hexagonal lanthanum oxysulphide in P-3m1 was studied in r2SCAN (remark: without LO-TO splitting), where its highest-frequency Γ mode without LO–TO splitting equals 408 cm-1. La4Cu6MnS10 in P-1 was studied in r2SCAN (remark: without LO-TO splitting), where its highest-frequency Γ mode without LO–TO splitting equals 338 cm-1. Within PBEsol, strontium fluorotitanate (SrTiF₆) in R-3m (remark: without LO-TO splitting) is found to have a highest-frequency Γ mode without LO–TO splitting of 619 cm-1. Within PBEsol, Al₅P₂As₃ in I-4m2 ((110) biaxial strain, ε = +2%) (remark: without LO-TO splitting) is found to have a highest-frequency Γ mode without LO–TO splitting of 434 cm-1. As2Se3 in P-1 was studied in r²SCAN+rVV10 (remark: without LO-TO splitting), where its highest-frequency Γ mode without LO–TO splitting equals 277 cm-1. L10 FeNi in P4/mmm was studied in EAM (force field) (remark: without LO-TO splitting), where its highest-frequency Γ mode without LO–TO splitting equals 511 cm-1. ditantalum silicide (Ta₂Si) in I4/mcm ((110) biaxial strain, ε = -2.4%) was studied in PBEsol (remark: without LO-TO splitting), where its highest-frequency Γ mode without LO–TO splitting equals 482 cm-1. BiCu3S3 in P212121 was studied in MS2 (remark: it relaxed far from the starting structure; without LO-TO splitting), where its highest-frequency Γ mode without LO–TO splitting equals 351 cm-1. In the lab, BiCu3S3 (P212121) shows a highest zone-centre phonon of 331 cm⁻¹ (film, Raman). KIrS₂ (potassium iridium sulfide) in R3m was studied in r2SCAN (remark: without LO-TO splitting), where its highest-frequency Γ mode without LO–TO splitting equals 348 cm-1. LaAlH₆ (lanthanum aluminum hydride) in R-3m was studied in r2SCAN (remark: has imaginary modes; without LO-TO splitting), where its highest-frequency Γ mode without LO–TO splitting equals 1685 cm-1. Ba3Nb2MoO9 in P-3m1 was studied in r²SCAN+U (remark: without LO-TO splitting), where its highest-frequency Γ mode without LO–TO splitting equals 735 cm-1. Ba₂LaRuO₆ (barium lanthanum ruthenium oxide) in R-3 ((0001) biaxial strain, ε = -0.75%) was studied in r2SCAN (remark: not the ground state; without LO-TO splitting), where its highest-frequency Γ mode without LO–TO splitting equals 748 cm-1.